First-principles data

SrCaGa2, (010) film, about 8 Å thick (on the ordered crystal's own axes), with Ba for the outermost Ca by DFT-PBEsol → density of states within about 0.2 eV of the Fermi level 0.823 states/eV per atom
Na2Hg2CaBi2 [R-3m], -2% biaxial strain in the (0001) plane by DFT-HSE06 → density of states within about 0.2 eV of the Fermi level 0.331 states/eV per atom, energy relative to the unstrained cell 5.216 meV/atom, mean in-plane stress, positive in tension -1.208 GPa
Ba3Cu2O5 [Immm] by WC → density of states within about 0.2 eV of the Fermi level 0.220 states/eV per atom
YPd5Te [P4/mmm] by BEEF-vdW → density of states within about 0.2 eV of the Fermi level 0.431 states/eV per atom
C15 ZrFe2 [Fd-3m] by DFT (LDA) → density of states within about 0.2 eV of the Fermi level 1.022 states/eV per atom, spin polarisation near the Fermi level -16.31 %, largest spin moment on one atom 1.643 μB; vs observed: ordered moment 2.11 μB (for Fe, leaving out a diffuse negative magnetisation, at 4.2 K, by polarised neutron diffraction, on a single crystal)
Mg2Y3Sn [P-3m1], -2.4% biaxial strain in the (0001) plane by DFT-r2SCAN → density of states within about 0.2 eV of the Fermi level 0.588 states/eV per atom, energy relative to the unstrained cell 13.95 meV/atom, mean in-plane stress, positive in tension -3.655 GPa
BaPdC2O6 [R-3m] by DFT-r2SCAN → density of states within about 0.2 eV of the Fermi level 0.240 states/eV per atom
In2B3P4As [R3m] by r²SCAN+D3(BJ) → density of states within about 0.2 eV of the Fermi level 0.095 states/eV per atom
Ba2ZnAgN [P4/mmm] by DFT-PBEsol → density of states within about 0.2 eV of the Fermi level 0.608 states/eV per atom, shear modulus (Hill average) 23.40 GPa, Young's modulus (Hill average) 60.02 GPa, elastic constant C11 84.76 GPa, elastic constant C12 21.79 GPa, elastic constant C13 27.10 GPa
Ta5Nb4 [I4/mmm] by DFT (LDA) → density of states within about 0.2 eV of the Fermi level 1.400 states/eV per atom
Ru2Si [Fm-3m] by HISS → density of states within about 0.2 eV of the Fermi level 0.772 states/eV per atom, mean Fermi velocity 6.292 10⁵ m/s
NiAs-type aluminum arsenide [P63/mmc], +2% uniaxial deformation along [0001], cell otherwise fixed by DFT-HSE06 → density of states within about 0.2 eV of the Fermi level 0.171 states/eV per atom, mean Fermi velocity 6.728 10⁵ m/s, energy relative to the unstrained cell 3.737 meV/atom, uniaxial stress, positive in tension 3.304 GPa
Nb2W2CN3 [Pmm2], using the V2W2CN3 cell parameters by DFT-PBEsol → density of states within about 0.2 eV of the Fermi level 0.272 states/eV per atom
Rh5Cu3 [Cmmm], using the Pt5Cu3 cell parameters by WC → density of states within about 0.2 eV of the Fermi level 1.584 states/eV per atom
OsGaTl [I4mm] by DFT-PBEsol → density of states within about 0.2 eV of the Fermi level 0.222 states/eV per atom, mean Fermi velocity 4.902 10⁵ m/s, shear modulus (Hill average) 56.82 GPa, Young's modulus (Hill average) 145.4 GPa, elastic constant C11 205.2 GPa, elastic constant C12 124.3 GPa
Gd3Pt2In3 [P-62m] by DFT-PBEsol → density of states within about 0.2 eV of the Fermi level 0.616 states/eV per atom, spin polarisation near the Fermi level -3.57 %, largest spin moment on one atom 6.801 μB
MgLaZn2Ge2 [P-3m1] by TM → density of states within about 0.2 eV of the Fermi level 0.323 states/eV per atom
AgSn4Sb5 [I4/mmm], (001) surface, 15.0 Å film by DFT-PBEsol → density of states within about 0.2 eV of the Fermi level 0.457 states/eV per atom
Mg2Y [I4/mmm] by DFT-PBEsol → density of states within about 0.2 eV of the Fermi level 0.956 states/eV per atom, mean Fermi velocity 4.217 10⁵ m/s, shear modulus (Hill average) 21.36 GPa, Young's modulus (Hill average) 54.52 GPa, elastic constant C11 58.99 GPa, elastic constant C12 24.72 GPa
Mg4Pd3In [P4/mmm], +2.4% [001] uniaxial strain by DFT-PBEsol → density of states within about 0.2 eV of the Fermi level 0.328 states/eV per atom, uniaxial stress, positive in tension 0.434 GPa
WVN [P3m1] by SOGGA → density of states within about 0.2 eV of the Fermi level 0.716 states/eV per atom, mean Fermi velocity 5.016 10⁵ m/s, Drude plasma energy (mean over directions) 6.918 eV, Drude plasma energy (in the basal plane) 6.695 eV, Drude plasma energy (along c) 7.344 eV, resistivity times mean free path, ρλ (mean over directions) 5.671 10⁻¹⁶ Ω m²
In3B2As4Sb [R3m], on the lattice of Ga3B2As4Sb by DFT (LDA) → density of states within about 0.2 eV of the Fermi level 0.128 states/eV per atom
Ta7Ni [I4/mmm], on the lattice of V7Ni by DFT-r2SCAN → density of states within about 0.2 eV of the Fermi level 0.556 states/eV per atom
Ca3Ag2Zn [Cmmm] by DFT (LDA) → density of states within about 0.2 eV of the Fermi level 0.752 states/eV per atom